Calculated properties

r2SCAN run on Ba2Fe4CP3 [Amm2] (remark: metallic, and in good metals electrons carry most of the heat) finished: B/G ratio = 1.40, longitudinal sound velocity = 4.88 km/s, transverse speed of sound = 2.95 km/s, mean acoustic wave velocity = 3.26 km/s, Debye temperature (Θ_D) = 372 K, κ_min = 0.88 W/(m·K)
r2SCAN run on Nb2ScMgN4 [P2/m] finished: L* (CIELAB colour) = 67, CIELAB a* (+ red, − green) = 26, CIELAB b* = 12, CIE 1976 a,b chroma = 28
r2SCAN run on MgRu6Ga5 [Immm] finished: ρλ product along the least favorable axis = 9.21 ×10⁻¹⁶ Ω m², current spin polarization = -3 %
r2SCAN run on AlFe3Nb2 [P6_3/mmc] finished: enthalpy of formation = -0.21 eV/atom
r2SCAN run on IrRu3Y2Ge4 [P-4m2] finished: imaginary part of the dielectric constant due to interband transitions at 0.5 eV = 28, imaginary part of the dielectric constant due to interband transitions at 0.75 eV = 29, imaginary part of the dielectric constant due to interband transitions at 1 eV = 18, imaginary part of the dielectric constant due to interband transitions at 1.25 eV = 12, imaginary part of the dielectric constant due to interband transitions at 1.5 eV = 11, imaginary part of the dielectric constant due to interband transitions at 2 eV = 14
r2SCAN run on TiAlN2 [P4/mmm], (001) slab finished: γ_surf = 1.45 J m⁻²
r2SCAN run on GaHf4C2As [P-6m2] finished: density of electronic states at ε_F = 0.38 per eV per atom
r2SCAN run on Pt5Cr3 [Cmmm] finished: shear modulus of elasticity = 111 GPa, Young's modulus E = 284 GPa, transverse contraction ratio = 0.28, ρ_calc = 16.1 g cm⁻³, bulk modulus of elasticity = 214 GPa, universal anisotropy factor A_U = 0.36
r²SCAN+rVV10 run on BiCaTlCl6 [P-31c] finished: electric field gradient (EFG) V_zz at bismuth nuclei = 1.90 ×10²¹ V/m², EFG asymmetry (Bi) = 0.00, abs(C_Q) for Bi = 19.4 MHz, highest-frequency Bi NQR line = 3.24 MHz, electric field gradient (EFG) V_zz at chlorine nuclei = 8.27 ×10²¹ V/m², EFG asymmetry (Cl) = 0.54
r2SCAN run on Ga6PtMg [C2/m] finished: imaginary part of the dielectric constant due to interband transitions at 0.5 eV = 106, imaginary part of the dielectric constant due to interband transitions at 0.75 eV = 86, imaginary part of the dielectric constant due to interband transitions at 1 eV = 60, imaginary part of the dielectric constant due to interband transitions at 1.25 eV = 43, imaginary part of the dielectric constant due to interband transitions at 1.5 eV = 34, imaginary part of the dielectric constant due to interband transitions at 2 eV = 29
SevenNet-0 (machine-learned potential) run on MgTaAg6 [P4/mmm] finished: lowest zone-center optical phonon frequency (negative if imaginary) = 72.93 cm⁻¹
r2SCAN run on PtCuCaSi2 [I-4m2], (001) in-plane biaxial strain of +2.4%, no out-of-plane cell relaxation finished: lowest zone-center optical phonon frequency (negative if imaginary) = 75.24 cm⁻¹
r2SCAN run on LaKP2S6 [P2_1/c], temperature: 600 K finished: Λ_median of heat-carrying phonons = 10 nm, median group velocity of heat-carrying phonons = 2.1 km/s, median lifetime of heat-carrying phonons = 4.6 ps
r2SCAN run on RuCr4 [I4/m], biaxial ε_∥ = +1%, (001) plane (remark: without LO-TO splitting) finished: highest phonon wavenumber at q = 0 (without LO–TO splitting) = 302 cm⁻¹
r2SCAN run on Pd4Y5Ge6 [Immm] finished: real dielectric function ε_1(633 nm) = 8.6, imaginary part of the dielectric constant at a wavelength of 633 nm = 18
r2SCAN run on La2O2Se [P6_3/mmc] finished: electric field gradient (EFG) V_zz at lanthanum nuclei = -2.06 ×10²¹ V/m², EFG asymmetry (La) = 0.00, abs(C_Q) for La = 10.3 MHz, highest-frequency La NQR line = 2.20 MHz, electric field gradient (EFG) V_zz at oxygen nuclei = -1.24 ×10²¹ V/m², EFG asymmetry (O) = 0.00
r2SCAN run on Mn2Ca2Ge2N [C2/m] finished: nearest-neighbour Mn–N distance = 1.89 Å, nearest-neighbour Mn–Ge distance = 2.50 Å, nearest-neighbour Ca–N distance = 2.58 Å
HSE06 run on Li2O2 [Cmce] finished: calculated direct band gap = 5.82 eV, calculated band gap with SOC = 5.28 eV; vs measured: Li2O2 (P63/mmc): optical gap = 3.0 eV (powder, 295 K, UV/Vis diffuse reflectance)
r2SCAN run on LaZnSn2 [P21/m], on the lattice of LaZnGe2 finished: calculated bandgap energy = 0.00 eV
r²SCAN+rVV10 run on C14H18Cl2N2O2 [P-1] finished: average QTAIM charge of C = 0.28 e, average QTAIM charge of H = 0.11 e, average QTAIM charge of O = -1.26 e, average QTAIM charge of N = -1.34 e, average QTAIM charge of Cl = -0.32 e
r2SCAN run on CrCoIr6 [P4/mmm] finished: ⟨ε_2^inter⟩ (800–2500 nm) = 64
rev-vdW-DF2 run on BiInO2 [P6_3/mmc] finished: enthalpy of formation = -1.35 eV/atom
r²SCAN+rVV10 run on HoTl3Sb2Se6 [C2/m] finished: CBM effective mass = 0.22 m0
r²SCAN0 run on K [Im-3m] finished: lattice constant a = 5.359 Å; vs measured: a = 5.33 Å (bcc, 300 K)
r²SCAN+rVV10 shifted to the HSE06 gap run on Sc2TeS2 [Immm] finished: index of refraction along a at a wavelength of 589 nm = 3.94, refractive index n_b at 589 nm = 3.08, real part of the refractive index for E ∥ c at 589 nm = 3.90
r²SCAN+rVV10 run on V2TaSe4S2 [P3m1] finished: enthalpy of formation = -0.96 eV/atom
r2SCAN run on AlCu4 [P2_1/m] finished: reflectance (λ = 450 nm) = 54 %, reflectance (λ = 550 nm) = 72 %, reflectance (λ = 633 nm) = 86 %, reflectance (λ = 650 nm) = 87 %
SG4 run on Ca3BaSe4 [P4/mmm], at 2 GPa finished: cell volume per atom = 27.1 Å³ per atom
r2SCAN run on La3NiRh6Pt2 [R-3m] finished: ρλ product along the least favorable axis = 22.1 ×10⁻¹⁶ Ω m²
r²SCAN+rVV10 run on Ge2As2Te5 [P-3m1], uniaxially strained by +1.5% along [0001] finished: cell volume per atom = 27.8 Å³ per atom
HSE06 run on IrNaRb2Br6 [P-3m1], (10-10) slab, film thickness 19.1 Å finished: surface ionisation energy = 5.84 eV
r2SCAN run on Au2CuPd9 [P4/mmm] finished: ħω_p = 5.66 eV, root-mean-square Fermi velocity = 4.09 ×10⁵ m/s, resistivity–mean free path product (ρλ) = 8.17 ×10⁻¹⁶ Ω m², lowest free-carrier plasma energy = 5.45 eV, largest principal plasma frequency = 5.77 eV, product of bulk resistivity and mean free path (ρ_0λ) along the optimal axis = 7.81 ×10⁻¹⁶ Ω m²